First-principles data

PBE0 run on Li2GeO3 (space group Cmc21) finished: bulk modulus B = 73 GPa
r²SCAN+U run on cubic cesium silver cerium bromide Cs2AgCeBr6 (space group Fm-3m, no. 225) finished: bulk modulus B = 23 GPa
r²SCAN+rVV10 run on tetragonal calcium tin telluride CaSn3Te4 (space group I4/mmm, no. 139) finished: bulk modulus B = 46 GPa
MACE-MPA-0 (machine-learned potential) run on tetragonal hafnium germanate (space group P4/nbm, no. 125) finished: bulk modulus B = 230 GPa; vs measured: HfGeO4 (I41/a): bulk modulus = 242 GPa (high-pressure angle-dispersive powder X-ray diffraction)
r2SCAN run on tetragonal AsLaNNi (space group P4/nmm, no. 129) finished: bulk modulus B = 138 GPa
PET-MAD-S 1.6 (machine-learned potential) run on tetragonal intermetallic CaTiPt2Ga (space group I-4m2, no. 119) finished: bulk modulus B = 114 GPa
r²SCAN+U run on UNb3O10 (space group Fddd) finished: bulk modulus B = 156 GPa
r2SCAN run on monoclinic niobium(III) oxide (space group C2/c, no. 15) finished: bulk modulus B = 232 GPa
r2SCAN run on tetragonal intermetallic PdPt9 (space group P4/m, no. 83) finished: bulk modulus B = 255 GPa
SevenNet-l3i5 (machine-learned potential) run on SmIrPt (space group Imma) finished: bulk modulus B = 172 GPa
r²SCAN+rVV10 run on Ba4Bi2O (space group I4mm) finished: bulk modulus B = 34 GPa
r²SCAN+rVV10 run on orthorhombic As2Ge2Se (space group Cmc2_1, no. 36) finished: bulk modulus B = 38 GPa
PBEsol run on Cr3Si-type Nb3Rh finished: bulk modulus B = 220 GPa
PBEsol run on NiSnGe (space group F-43m) finished: bulk modulus B = 107 GPa
r2SCAN run on tetragonal technetium gallium silicide TcGaSi (space group P4/nmm, no. 129) finished: bulk modulus B = 202 GPa
r2SCAN run on orthorhombic strontium niobium oxide SrNb8O14 (space group Pbam, no. 55) finished: bulk modulus B = 190 GPa
r²SCAN+rVV10 run on monoclinic F6O5Sn4 (space group C2/m, no. 12) finished: bulk modulus B = 64 GPa
r2SCAN run on trigonal AlLaO6Te (space group P-31c, no. 163) finished: bulk modulus B = 150 GPa
r2SCAN run on hexagonal lanthanum aluminum silicide LaAl3Si2 (space group P6/mmm, no. 191) finished: bulk modulus B = 86 GPa
PBEsol run on monoclinic magnesium tin oxide Mg2Sn3O8 (space group C2/m, no. 12) finished: bulk modulus B = 121 GPa
r2SCAN run on Y3CN (space group Imm2) finished: bulk modulus B = 98 GPa
r2SCAN run on Tm2AlSi2 (space group Immm) finished: bulk modulus B = 99 GPa
r2SCAN run on trigonal copper titanium sulfide CuTi3S6 (space group P-31m, no. 162) finished: bulk modulus B = 71 GPa
r²SCAN+U run on rhombohedral iron gallium fluoride FeGaF6 (space group R-3, no. 148) finished: bulk modulus B = 34 GPa
PBEsol run on La2InCuSi2 (space group P-6m2) finished: bulk modulus B = 79 GPa
r2SCAN run on cubic chromium phosphide Cr3P (space group Pm-3n, no. 223) finished: bulk modulus B = 222 GPa
PBEsol run on K2TeO4 (space group I4/mmm) finished: bulk modulus B = 71 GPa
r2SCAN run on orthorhombic cobalt bismuth antimonide CoBiSb (space group Pmn2_1, no. 31) finished: bulk modulus B = 96 GPa
MACE-MPA-0 (machine-learned potential) run on TaCoNi (space group Cmcm) finished: bulk modulus B = 248 GPa
r2SCAN run on monoclinic Rb3NpO4(OH)2·H2O (space group P2_1/c, no. 14) finished: bulk modulus B = 29 GPa
r2SCAN run on B-type scandium oxide (space group C2/m, no. 12) finished: bulk modulus B = 190 GPa; vs measured: Sc2O3 (Ia-3): bulk modulus = 154 GPa
PET-OMat-S (machine-learned potential) run on BaSbAsBi (space group Cm) finished: bulk modulus B = 25 GPa